DFT results

crystal  space group  system  expt.  theory  remark  result
high-pressure clinoenstatite (MgSiO3)  C2/c  N on O's site, site 8f at 0.15 0.44 0.58, in the growth that favours it most  -  r2SCAN with HSE06 band edges  further charges may be stable  E_f(q = 0, EF = E_VBM) 2.06 eV; E_f(q = -1, EF = E_VBM) 4.63 eV
MoFe4Pt  #216  -  -  DFT-r2SCAN  -  single-crystal elastic constant C11 287 GPa; single-crystal elastic constant C12 147 GPa; single-crystal elastic constant C44 127 GPa
manganese monogermanide  #194  -  MnGe (cubic B20 (FeSi type), P213): saturation moment per atom = 1 μB (ceramic, high-field magnetisation)  DFT-r2SCAN  -  total magnetic moment per atom 1.5 Bohr magnetons per atom
inverse spinel nickel ferrite  #74  -  -  DFT (LDA)  in the model cell's axes, which needn't be the real crystal's  elastic modulus C11 336 GPa; elastic modulus C12 181 GPa; elastic modulus C13 188 GPa; elastic modulus C33 308 GPa; elastic modulus C44 71.9 GPa; elastic modulus C66 59.0 GPa
Ba3(BO3)P  P63/mmc  B vacancy  -  r2SCAN with HSE06 band edges  further charges may be stable  charge-state transition level (3−/2−) referenced to the VBM 1.02 eV; charge-state transition level (3−/2−) under the CBM 1.25 eV
hafnium titanate  #2  Ti self-interstitial, growth conditions giving the lowest defect formation energy  -  r2SCAN with HSE06 band edges  further charges may be stable  E_f(q = +4, EF = E_VBM) -11.39 eV; E_f(q = +3, EF = E_VBM) -8.39 eV; E_f(q = +2, EF = E_VBM) -5.14 eV; E_f(q = 0, EF = E_VBM) 3.04 eV
YScN2  #12  -  -  DFT-HSE06  -  calculated band gap 1.0 eV
MgNi2P2  #139  -  -  DFT-r2SCAN  -  occupation n_3d per Ni atom 8.9; mean energy of the filled nickel 3d states measured from the Fermi level -2.68 eV; occupation n_3p per P atom 4.0; mean energy of the filled phosphorus 3p states measured from the Fermi level -5.47 eV